Calculated properties

We ran DFT-HSE06 on the point defect V_Nb in Cs₅Nb₂S₄Cl₉ (Immm, No. 71) (remark: further charges may be stable) and found that its ε(-1/-2) − Ev is 1.41 eV, its Ec − ε(-1/-2) is 1.27 eV, its ε(-2/-3) − Ev is 1.97 eV and its Ec − ε(-2/-3) is 0.71 eV.
We ran r2SCAN+U+rVV10 on CrBr3 (R-3) (at 300 K) and found that its phonon thermal conductivity along the a axis is 5.7 W/m-K, its lattice thermal conductivity along the b axis is 5.7 W/m-K and its phonon thermal conductivity parallel to c is 0.82 W/m-K.
We ran r2SCAN+U on 2H-AgFeO2 (P63/mmc) (at 600 K) and found that its phonon thermal conductivity along the a axis is 7.8 W/m-K, its lattice thermal conductivity along the b axis is 7.8 W/m-K and its phonon thermal conductivity parallel to c is 11 W/m-K.
We ran r2SCAN+rVV10 on a-C₃₃N₁₈Si₄₉ (mass density 2.847 g cm⁻³) (remark: a learned potential made the glass) and found that its E-modulus is 283 GPa, its mean bond length ⟨d⟩ is 1.887 Å, its per-atom formation energy is -0.222 eV per atom and its hydrostatic stress (compression positive) is -8.2 GPa.
We ran r2SCAN+rVV10 on RaBrCl (Pnma, No. 62) and found that its energy above hull (E_hull) is 0.0 meV atom⁻¹, its energy of cohesion is 4.27 eV per atom, its ρ_calc is 5.70 g/cm³ and its formation enthalpy with spin-orbit coupling is -2.772 eV per atom.
When MnGaAlO₄ (Cmcm, No. 63) is calculated with DFT-r2SCAN, the mean local plus induced spin moment per Mn atom is 4.97 μ_B.
We ran DFT-r2SCAN on PdPt₅Sb₂ (Pbam, No. 55) and found that its size of the Sb NMR quadrupolar coupling CQ is 103 MHz and its highest ν_NQR(Sb) is 29.2 MHz.
We ran DFT-r2SCAN on ZrTaNb₂Ge₂ (P4mm, No. 99) and found that its lowest q = 0 optical phonon frequency ν_opt (minus sign if imaginary) is 73.35 cm⁻¹.
We ran r2SCAN+rVV10 on Cu₂MgSnTe₄ (P4̄2m, No. 111) and found that its average phonon frequency ⟨ω⟩ is 130 cm⁻¹, its Debye temp. (from avg. phonon frequency) is 250 K, its largest phonon band gap is 64 cm⁻¹, its zero-point energy is 24.2 meV atom⁻¹ and its isochoric specific heat capacity (298 K) is 0.245 J/(g K).
We ran BEEF-vdW on MgAgSn (F4̄3m, No. 216) and found that its average DOS within approximately ±0.4 eV of the Fermi level is 0.366 states/eV per atom.
We ran DFT-HSE06 on Hg₃Zn₃S₄Se₂ (P3m1, No. 156) (uniaxial strain ∥ [112̄0]: -0.75%) and found that its theoretical minimum direct band gap is 0.706 eV, its strain energy is 0.271 meV atom⁻¹ and its axial stress under uniaxial loading (tensile positive) is -0.447 GPa.
We ran DFT-r2SCAN on Sc₂CoGaC (P4/mmm, No. 123) and found that its occupation n_3d per Sc atom is 1.8, its band center ε_3d − EF of occupied Sc states is -2.44 eV, its occupation n_3d per Co atom is 7.6, its band center ε_3d − EF of occupied Co states is -2.69 eV, its occupation n_4s per Ga atom is 1.3 and its band center ε_4s − EF of occupied Ga states is -6.68 eV.
When InS (P6₃/mmc, No. 194) is calculated with r2SCAN+rVV10 shifted to the HSE06 gap, the theoretical energy difference ΔE (absorption onset minus band gap) is 0.09 eV, the direct absorption onset at α = 10 μm⁻¹ is 3.32 eV, the α_direct at λ = 589 nm is 2.1 per μm and the η_max of an ideal 0.5 μm thick solar cell (direct transitions only) is 25.1 %.
When TiIrBi (F4̄3m, No. 216) is calculated with DFT-r2SCAN, the E_f is -0.6 eV per atom.
We ran DFT-HSE06 on C₁₆H₁₂B₂Mn₂O₆ (P2₁/c, No. 14) and found that its theoretical band gap Eg is 4.4 eV.
We ran r2SCAN+rVV10 on Na₂PuTe₃ (C2/m, No. 12) and found that its E_f is -1.2 eV per atom.
When holes in ZrZn (Pm3̄m, No. 221) is calculated with r2SCAN + SOC (remark: The undoped crystal's own electrons and holes change the coefficient by 10 μV/K or more up to 10²¹ per cm³ at 300 K, up to 10²¹ at 600 K and up to 10²¹ at 900 K, and the second set's often at heavier doping and lower temperature too. Those values hang on the overlap, and on giving electrons and holes the same relaxation time. HSE06 gives these bands no gap), the Seebeck coefficient α for a doping density of 1e+18/cm³ at 600 K is 14 μV/K, the Seebeck coefficient α for a doping density of 1e+19/cm³ at 600 K is 14 μV/K, the Seebeck coefficient α for a doping density of 1e+20/cm³ at 600 K is 20 μV/K and the Seebeck coefficient α for a doping density of 1e+21/cm³ at 600 K is 51 μV/K.
When Y₃Ag₃HfSe₈ (R3̄m, No. 166) is calculated with r2SCAN+rVV10 shifted to the HSE06 gap, the long-wavelength index of refraction is 2.72, the high-frequency dielectric constant is 7.42, the n(589 nm) is 3.02, the long-wavelength refractive-index anisotropy is 0.113, the birefringence (λ = 589 nm) is 0.181 and the direct absorption onset at α = 1 μm⁻¹ is 2.53 eV.
We ran DFT-r2SCAN on Ta₃MnRu₄ (Pmmm, No. 47) and found that its D(EF) with spin-orbit interaction is 0.39 per eV per atom and its cohesive energy with SOC is 6.70 eV per atom.
When ThPdIn (P6̄2m, No. 189) is calculated with DFT-r2SCAN, the Pd–In nearest-neighbor distance is 2.81 Å and the Th–Pd nearest-neighbor distance is 3.11 Å.
When ScAgO₂ (P3m1, No. 156) is calculated with DFT-PBEsol, the theoretical band gap Eg is 1.8 eV. In the lab, ScAgO2 (R-3m) shows an optical gap of 3.8 eV (powder, diffuse reflectance).
We ran r2SCAN+U+rVV10 on FrFeI3 (C2/c) and found that its energy above hull (E_hull) is 0.0 meV atom⁻¹, its ρ_calc is 5.58 g/cm³ and its formation enthalpy with spin-orbit coupling is -0.972 eV per atom.
We ran DFT-r2SCAN on TaNiB (Cmcm, No. 63) and found that its E_f is -0.6 eV per atom.
We ran DFT-r2SCAN on YPd₄Al (Cmmm, No. 65) and found that its C44 is 24.0 GPa, its C55 is 70.0 GPa and its C66 is 39.1 GPa.
When ZnHg₃Se₂STe (Pm, No. 6) is calculated with DFT-r2SCAN, the ρ_calc is 7.248 g/cm³, the mean nearest-neighbour distance is 2.545 Å, the a is 7.014 Å, the lattice parameter b is 4.271 Å, the c-axis lattice parameter is 7.532 Å and the angle between the a and c axes of the conventional cell is 90.63 degrees.
We ran DFT-r2SCAN on RhPdGa (I4mm, No. 107) and found that its E_f is -0.5 eV per atom.
When CaAg₂S₂ (P3̄m1, No. 164) is calculated with DFT (LDA), the Debye temperature ΘD from the average sound velocity is 300.1 K.
When Nb₂IrCu (P4/mmm, No. 123) is calculated with DFT-r2SCAN, the electrical resistivity at 300 K is 33 uOhm cm.
When the point defect Tl_Pb in Pb₂Ti₃O₈ (C2/m, No. 12) is calculated with DFT-HSE06, the ε(+1/-1) − Ev is 0.91 eV and the Ec − ε(+1/-1) is 1.91 eV.
When the (0001) surface plane of Pt₂Ti₄N₃ (P3̄m1, No. 164) is calculated with DFT-PBEsol, the surface formation energy is 1.3 J m-2.
We ran DFT-r2SCAN on LaZn5 on ZnO(0001) and found that its specific interface energy γi is -0.87 J m-2.
When C6H2CdN2O4 (P21/c) is calculated with r2SCAN+rVV10, the occupation n_2p per N atom is 3.4, the VBM-referenced center of mass of the occupied N 2p partial DOS is -4.48 eV, the occupation n_1s per H atom is 0.7 and the VBM-referenced center of mass of the occupied H 1s partial DOS is -6.26 eV.